formula	symmetry	system	functional	remark	calculated band gap [eV]	experiment
InBiO4	P2/c	-	HISS	-	2.40	-
MnPd14Sb	P4/mmm	-	r2SCAN meta-GGA	-	0.00	-
Os₂Si₃	#60	-	HSE06 hybrid DFT	-	1.47	band gap 2.3 eV (Ru2Si3 type, orthorhombic, 300 K, direct)
C₂₈Cl₁₄O₆	#14	-	HSEsol	-	1.28	-
FeNi₃As₈	#10	-	r2SCAN meta-GGA	-	0.00	-
Hf₃PtSe₈	#1	-	M06-SX	-	1.29	-
Sr₂Au₃Zn₂	#63	-	r2SCAN meta-GGA	-	0.00	-
ordered In₀.₇₅Al₀.₂₅P	#121	-	HSE06 hybrid DFT	-	2.00	In0.75Al0.25P (alloy, P63mc): band gap 2.05 eV (nanostructure, 300 K, cathodoluminescence)
Cs₃Ca₂At₂Cl₅	#139	-	r²SCAN+rVV10	-	4.40	-
Mn₃Ta₂O₈	#88	structure from r2SCAN with a Hubbard U correction	HISS	-	4.70	-
CaReF₆	#148	(11-20) biaxial strain, ε = -2%	HSE06 hybrid DFT	-	4.07	-
Ag₉AlS₆	#1	-	HSE06 hybrid DFT	-	0.99	-
CuGa2AsS2	I-4m2	-	TASK	-	0.93	-
La₂Se₃	#11	-	HSE06 hybrid DFT	-	1.31	La2Se3 (I-43d): band gap 2.3 eV
FrKNaP	#164	-	N12-SX	-	0.32	-
Li₃TmSc₂Se₆	#12	-	HSE06 hybrid DFT	4f levels left out	2.16	-